Computed values

TaNBr (Pmmn), compare: mixture
functional: PBEsol
volume in PBEsol: 19.73 Å³ per atom
formation energy in PBEsol: -1.082 eV per atom

beta-zirconium monosilicide, compare: elements
functional: PBEsol
volume in PBEsol: 17.24 Å³ per atom
formation energy in PBEsol: -1.028 eV per atom
experimental value: volume = 17.49 Å³/atom (diffraction); ZrSi (B27, Pnma): formation enthalpy = -35.3 kcal/mol (298 K)

Li4ZnF6 (C2), compare: mixture
functional: PBEsol
volume in PBEsol: 9.39 Å³ per atom
formation energy in PBEsol: -2.758 eV per atom

IrB3S3 (Cm), compare: mixture
functional: PBEsol
volume in PBEsol: 11.92 Å³ per atom
formation energy in PBEsol: -0.365 eV per atom

BaHF (P4/nmm), compare: mixture
functional: PBEsol
volume in PBEsol: 16.89 Å³ per atom
formation energy in PBEsol: -2.172 eV per atom

Sr(OH)2·H2O (Pm), compare: structure
functional: PBEsol
volume in PBEsol: 9.53 Å³ per atom
formation energy in PBEsol: -1.596 eV per atom
experimental value: Sr(OH)2(H2O) (Pmc21): formation enthalpy = -302.3 kcal/mol, or -1.639 eV/atom (298 K)

Na2Mg2Br3Cl3 (R3), compare: mixture
functional: PBEsol
volume in PBEsol: 24.29 Å³ per atom
formation energy in PBEsol: -1.671 eV per atom

D022 niobium trialuminide, compare: elements
functional: PBEsol
volume in PBEsol: 15.66 Å³ per atom
formation energy in PBEsol: -0.424 eV per atom

CsLa2CuSe6 (C2/c), compare: mixture
functional: PBEsol
volume in PBEsol: 28.78 Å³ per atom
formation energy in PBEsol: -1.298 eV per atom

LuAl2Si2 (P-3m1), compare: mixture
functional: PBEsol
volume in PBEsol: 18.89 Å³ per atom
formation energy in PBEsol: -0.342 eV per atom

TlSe-type In0.5Ga0.5Te, compare: elements
functional: PBEsol
volume in PBEsol: 28.46 Å³ per atom
formation energy in PBEsol: -0.265 eV per atom

UB6 (Pm-3m), compare: mixture
functional: PBEsol
volume in PBEsol: 9.39 Å³ per atom
formation energy in PBEsol: -0.239 eV per atom
largest moment on an atom in PBEsol: 2.06 μB

Fe2RuAl (F-43m), compare: mixture
functional: PBEsol
volume in PBEsol: 12.11 Å³ per atom
formation energy in PBEsol: -0.170 eV per atom
largest moment on an atom in PBEsol: 2.46 μB

magnesium (I4/mmm), compare: elements
functional: PBEsol
volume in PBEsol: 22.51 Å³ per atom
formation energy in PBEsol: 0.030 eV per atom
experimental value: Mg (P63/mmc): volume = 23.79 Å³/atom (diffraction)